crystal & symmetry & case & theory & remark & volume [Å³ per atom] & observed \\
\hline
Co4Cu & R-3m & - & MACE-MPA-0 (machine-learned potential) & - & 11.1 & - \\
FeCo$_3$ & P$\bar{1}$ & - & r2SCAN & - & 11.2 & - \\
LaNiRuGe$_2$ & I$\bar{4}$m2 & - & r2SCAN & - & 18.1 & - \\
TlGaO$_3$ & P6$_3$/mmc & - & r2SCAN & - & 12.3 & - \\
NbCoCu$_4$ & F$\bar{4}$3m & +1.5% (001) biaxial strain & PBEsol & - & 12.3 & - \\
titanium(IV) oxide & P$\bar{3}$m1 & - & HSE06 & - & 14.0 & TiO2 (P42/mnm): volume 10.39 Å³/atom (300 K, diffraction) \\
In$_6$TeSe$_2$S$_3$ & P3m1 & -3% [11$\bar{2}$0] uniaxial strain & HSE06+D3 & - & 29.1 & - \\
SrLa$_3$Rh$_4$O$_{12}$ & Pm & - & r2SCAN & - & 12.4 & - \\
NbRuNiAl & I-4m2 & - & HSE06 & - & 13.9 & - \\
NaMgAl13Te20 & P1 & - & r²SCAN+rVV10 & - & 32.1 & - \\
WMn2Ni & P4/mmm & - & PBEsol & - & 11.7 & - \\
Sr$_2$ZnSnS$_5$ & Cmc2$_1$ & - & r2SCAN & - & 23.3 & - \\
Ni$_2$Ga & P$\bar{3}$m1 & - & r2SCAN & - & 11.4 & - \\
YNiB & P2$_1$/c & spin polarisation off & r2SCAN & - & 14.9 & - \\
Ru2GaAl & Fm-3m & - & PBEsol & - & 13.3 & - \\
Au₂ZnGeS₄ & Pmn2₁, No. 31 & - & r2SCAN & - & 21.8 & - \\
Ag2SnSe2S & Cmc21 & - & r2SCAN & - & 26.6 & - \\
ScZrSnC & P$\bar{3}$m1 & - & r2SCAN & - & 18.2 & - \\
Ba2PuO3 & Cmc21 & - & r2SCAN & - & 23.1 & - \\
tetragonal yttrium orthoniobate & - & 8 GPa & r2SCAN & - & 11.7 & YNbO4 (C2/c) at ambient pressure: volume 12.36 Å³/atom (diffraction) \\
Sc$_6$Al$_2$CN & Fm$\bar{3}$m & -1.2% [111] uniaxial strain & MS1 & - & 17.8 & - \\
WRu$_5$Al$_4$ & P4/mmm & 5 GPa & MS-PBEl & - & 13.4 & - \\
ZrV2Ni4As4 & Pm & - & r2SCAN & - & 14.7 & - \\
Ti4Ni4GeSi3 & Pm & +1% uniaxial strain along [100] & PET-OMat-S (machine-learned potential) & - & 13.4 & - \\
TlOBr & Pmmn & - & PBEsol+D3(BJ) & - & 21.8 & - \\
Sc3InN4 & Pmmm & +1.2% biaxial strain in the (010) plane & r2SCAN & - & 12.0 & - \\
Ba$_2$WS$_5$ & Pnma & - & r2SCAN & - & 27.4 & - \\
CoCu$_3$Al$_6$ & P3m1 & - & r2SCAN & - & 14.2 & - \\
TaMnFe & Imma & - & r2SCAN & - & 12.6 & - \\
Sc$_4$PSe$_3$ & Pm$\bar{3}$m & +1% (111) biaxial strain & PBEsol & - & 19.4 & - \\
Fe$_2$Sb & I4/mmm & - & r2SCAN & - & 16.4 & - \\
LaFeGa5 & P4/mmm & - & TM & not the ground state; doubtful & 18.1 & - \\